DFT results

Task: estimate the hybrid DFT (HSE06) result for the As–Zn complex (As_N–Zn_Ga) in wurtzite GaN (remark: As_N–Zn_Ga can rearrange into a lower defect).
Answer: metastable (2+/+) level relative to the valence band maximum 0.18 eV and metastable (2+/+) level's depth below the conduction band minimum 3.02 eV

Q: What does DFT (r2SCAN) give for Ba2Pd(PO4)2 (C2/m)?
A: The volume per atom is 16 Å^3/atom.

Q: What does r²SCAN+rVV10 give for Y6RhTe5 (C2/m, #12)?
A: The elastic stiffness constant C44 is 40.9 GPa, the elastic stiffness constant C55 is 38.9 GPa, the elastic stiffness constant C66 is 32.3 GPa and the elastic stiffness constant C25 is 10.7 GPa.

Task: estimate the DFT (r2SCAN) result for ZrTaB4 (Immm, #71).
Answer: crystallographic density D_x 9.05 g/cm^3, E_compound − E_competing phases 26 meV per atom, E_coh 7.28 eV/atom and density of states at the Fermi energy 0.22 per eV per atom

Q: What does r²SCAN with HSE06 band edges give for Bi vacancy in Bi6ZnO7(PO4)2 (C2) (site 4c at 0.07 1.01 0.92) (remark: further charges may be stable)?
A: The (2+/+) level relative to the valence band maximum is 0.45 eV, the (2+/+) level's depth below the conduction band minimum is 3.60 eV, the (+/3-) level relative to the valence band maximum is 1.34 eV and the (+/3-) level's depth below the conduction band minimum is 2.72 eV.

Q: What does DFT-PBEsol give for WPt2 (Immm, #71) (at 4 GPa)?
A: The lowest zone-centre optic mode frequency (negative when imaginary) is 114.8 cm^-1.

Q: What does r²SCAN+rVV10 give for C13H15AlN2 (P-1, #2)?
A: The mean atoms-in-molecules (AIM) basin volume for N is 13.5 Å3, the mean atoms-in-molecules (AIM) basin volume for H is 6.7 Å3, the mean atoms-in-molecules (AIM) basin volume for Al is 4.6 Å3 and the mean atoms-in-molecules (AIM) basin volume for C is 11.4 Å3.

Q: What does DFT (r2SCAN) give for the interchange of one Cu atom and one Fe atom in briartite (Cu2FeGeS4) (charge: 0)?
A: The energy required to interchange two atoms on nearby lattice sites is 0.28 eV.

Q: What does DFT (r2SCAN) give for Na2SnBr4 (Cmmm, #65)?
A: The lowest zone-centre optic mode frequency (negative when imaginary) is 32.50 cm^-1, the mean high-frequency relative permittivity is 3.504 and the long-wavelength refractive index n_∞ averaged over polarisation directions is 1.872.

Q: What does r²SCAN+rVV10 give for Tl2LaP2S7 (C2/m, #12)?
A: The zz component of the La electric-field-gradient tensor in its principal axis system is -11.5 ×10²¹ V/m², the lanthanum electric field gradient (EFG) asymmetry parameter is 0.75, the La quadrupolar coupling magnitude is 57.3 MHz and the highest nuclear quadrupole resonance frequency of lanthanum is 11.5 MHz.

Q: What does r²SCAN+rVV10 with HSE06 band edges give for Li incorporated on the Cd sublattice in ordered Mg0.5Cd0.5Te0.25Se0.75 (C2, #5) (at the allowed chemical potentials that minimize its formation energy) (remark: further charges may be stable)?
A: The E_form at the VBM (q = +1) is 1.69 eV, the E_form at the VBM (q = 0) is 0.92 eV and the E_form at the VBM (q = -1) is 1.69 eV.

Q: What does hybrid DFT (HSE06) give for wolframite InNbO4 (under uniaxial strain of +1.6% in the [100] direction)?
A: The calculated E_g^dir is 4.930 eV.

Q: What does DFT (r2SCAN) give for MgPd3O6 (Cmmm, #65) (temperature: 300 K)?
A: The 50% thermal conductivity accumulation frequency is 79 cm^-1 and the 90% thermal conductivity accumulation frequency is 235 cm^-1.

Q: What does DFT (r2SCAN) give for Sr3Ga2P4 (C2/c, #15)?
A: The ΔH_f is -1.1 eV/atom.

Q: What does r²SCAN with HSE06 band edges give for a H interstitial in cubic HfV2O7 (Pa-3, #205)?
A: The (+/0) level relative to the valence band maximum is 3.34 eV and the (+/0) level's depth below the conduction band minimum is 0.80 eV.

Q: What does hybrid DFT (HSE06) give for LuScIn4S8 (C2/m)?
A: The volume per atom is 24 Å^3/atom.

Q: What does DFT (r2SCAN) give for Bi2In4O9 (Pbam)?
A: The bulk modulus B is 75 GPa.

Task: estimate the r²SCAN+rVV10 result for Fm-3m Au(111) on F-43m AlP(110), fit 3.
Answer: minimum interfacial distance 2.38 Å and interfacial dipole 0.263 eV

Q: What does vdW-DF-cx give for SrTiO3 (R-3, #148) ((10-10) biaxial strain, ε = -1.5%)?
A: The volume per atom is 13 Å^3/atom.
When unstrained SrTiO3 (Pm-3m) is measured, the volume is 11.91 Å³/atom (diffraction).

Task: estimate the DFT (r2SCAN) result for ErAsTe (Pnma, #62).
Answer: mean Er on-site force constant 111 N/m, mean As on-site force constant 109 N/m and mean Te on-site force constant 103 N/m

Task: estimate the DFT (r2SCAN) result for Ba2MgAl3Sn4 (P-4m2, #115).
Answer: bulk modulus B 46 GPa

Q: What does DFT (r2SCAN) give for ordered ScMg2.5Zn0.5 (Amm2, #38)?
A: The mean net atomic charge of Sc from Bader analysis is 1.05 e and the mean net atomic charge of Zn from Bader analysis is -2.44 e.

Q: What does r²SCAN+rVV10 with HSE06 band edges give for P63/mmc V2AlC(0001) deposited on Pnma CuSbS2(001) (remark: this method failed a lab check: a barrier's change between two metals on one substrate)?
A: The electron barrier height is 0.55 eV and the hole barrier height is 1.09 eV.

Q: What does DFT (r2SCAN) give for Tb2Ni2Al (Immm, #71)?
A: The electron-phonon coupling parameter λ_ep is 0.38, the relative contribution of the three lowest phonon branches to λ is 31 %, the superconducting T_c without 4f moments is 0.16 K, the anisotropic-gap critical temperature with the 4f electrons treated as non-magnetic is 0.19 K, the superconducting transition temperature from the McMillan equation without 4f moments is 0.19 K and the Allen-Dynes superconducting critical temperature in the absence of 4f moments is 0.19 K.

Task: estimate the r²SCAN shifted to the HSE06 gap result for BaInOsO6 (P312).
Answer: calculated absorption onset relative to the band gap 0.15 eV, optical absorption edge at 10 μm⁻¹ (direct transitions only) 1.64 eV, direct absorption coefficient at 589 nm 11 per μm and maximum theoretical PV efficiency for a 0.5-micrometer-thick absorber (direct absorption only) 25.4 %

Task: estimate the MACE-MPA-0 (machine-learned potential) result for MgHfBi (I4/mmm, #139).
Answer: c44 12.97 GPa and Poisson's ratio ν_H in the Hill approximation 0.347

Q: What does DFT (r2SCAN) give for Li incorporated on the Na sublattice in CsNa2As (Pmmn, #59) (sublattice concentration 1/16)?
A: The ΔE_sub is -0.2 eV.

Task: estimate the r²SCAN+U result for ScTi3O6 (I213, #199).
Answer: crystallographic density D_x 4.20 g/cm^3 and E_compound − E_competing phases 20 meV per atom

Task: estimate the r²SCAN with spin–orbit coupling result for electrons in InAlTeO6 (P-31c).
Answer: peak τ-scaled power factor σS²/τ at 300 K 2.3 ×10¹⁰ W/(m K² s), peak τ-scaled power factor σS²/τ at 600 K 6.2 ×10¹⁰ W/(m K² s) and peak τ-scaled power factor σS²/τ at 900 K 11 ×10¹⁰ W/(m K² s)

Task: estimate the r²SCAN+D4 result for the (110) facet of Rb2HgO2 (I4/mmm, #139) (11.6 Å thin film).
Answer: surface ionization potential (IP) 3.9 eV

Task: estimate the mBEEF result for CaNiGeSi2 (I4mm, #107).
Answer: density of electronic states g(E) within roughly 0.2 eV on either side of the Fermi level 0.281 states/eV per atom

Q: What does hybrid DFT (HSE06) give for Sn17Ge2 (P1)?
A: The calculated energy band gap is 0.0 eV.